Computed values

[HSE06] Li3CrV2O6 (C2/m): calculated minimum direct band gap = 2.91 eV
[r²SCAN+rVV10] Pnma NiGe(001) on Fm-3m ZrO2(110) (remark: this method failed a lab check: work of separation): work of separation per unit area = 1.55 J/m²
[PBEsol] YScCu6 (P4/mmm), on the lattice of YScZn6: calculated bandgap = 0.00 eV
[r²SCAN+rVV10] bcc elemental potassium, +2% biaxial strain in the (001) plane: volume = 75.5 A^3/atom; vs observed: unstrained K (Im-3m): volume = 75.62 Å³/atom (diffraction)
[r²SCAN+rVV10 shifted to the HSE06 gap] C8H16N4O5 (P21): direct absorption edge (α = 1 μm⁻¹) = 5.73 eV, calculated onset–gap separation (E_onset − E_gap) = 0.05 eV, direct absorption edge (α = 10 μm⁻¹) = 5.87 eV, direct contribution to the absorption coefficient at 589 nm = 0.00 per μm, ideal solar cell efficiency for a 0.5 μm thick absorber with direct absorption only = 0.0 %
[r²SCAN+rVV10] Ba2AgZnN (P21/m) (remark: metallic, and in good metals electrons carry most of the heat): bulk-to-shear modulus ratio = 3.01, longitudinal speed of sound = 2.80 km s⁻¹, shear wave velocity = 1.34 km s⁻¹, mean sound speed = 1.51 km s⁻¹, Debye temperature = 150 K, minimum lattice thermal conductivity κ_min = 0.34 W/m·K
[r²SCAN and r²SCAN+rVV10] MgBeTe2 (I-42d): maximum Pockels coefficient r_max = 0.66 pm/V, maximum n³r = 9.59 pm/V, largest electro-optic n³r normalised to the permittivity along the field = 1.19 pm/V
[r²SCAN+rVV10] C14H17N3O5 (P-1): effective mass of electrons = 19.00 m_e
[r²SCAN] CdP4O11 (P-1): G-modulus = 22.3 GPa, E = 53.3 GPa, negative ratio of transverse to axial strain = 0.19, density = 3.16 g/cm³, bulk modulus of elasticity = 28.2 GPa, AU = 0.56
[SevenNet-0 (machine-learned potential)] K4H2ClBr (P2/m): volume = 29.2 A^3/atom
[r²SCAN] HgPt2Se3 (P-3m1): wavelength of the dip in reflectivity = 710 nm, reflectivity at the dip = 44 %
[rev-vdW-DF2] scheelite lutetium vanadate, at 5 GPa: volume = 11.1 A^3/atom; vs observed: LuVO4 (I41/amd) at ambient pressure: volume = 12.80 Å³/atom (298 K, diffraction)
[r²SCAN] TlPd3O4 (Fm-3m): static dielectric constant = 28.4
[PBEsol] TaNbNi2 (P4/mmm): volume = 13.8 A^3/atom
[r²SCAN+U] FeAlTiO5 (Cmc21), at 600 K: cubic-to-harmonic force ratio in percent at classical thermal displacements = 18, percentage of the inverse lifetime of heat-carrying phonons due to four-phonon collisions = 13, wave-like tunneling share of κL in percent = 20
[PET-OMat-S+D3(BJ) (machine-learned potential)] Mg3HgSe2Te2 (R3m): lowest optical phonon frequency at Γ (imaginary shown as negative) = 20.19 cm^-1